Computed values

formula; symmetry; measured; method; result
olivine Mn₂GeO₄; -; bulk modulus = 123 GPa (olivine, powder, 300 K, high-pressure synchrotron x-ray diffraction); r²SCAN+U; "calculated hydrostatic deformation potential of the lowest direct gap (dE/d ln V) 0.09 eV; logarithmic volume derivative of the magnetic moment 0.08; bulk modulus −V(∂P/∂V) 119 GPa"
Ca2TaN3; Cmc21; -; r2SCAN; "calculated hydrostatic deformation potential of the lowest direct gap (dE/d ln V) -1.14 eV; bulk modulus −V(∂P/∂V) 86.3 GPa"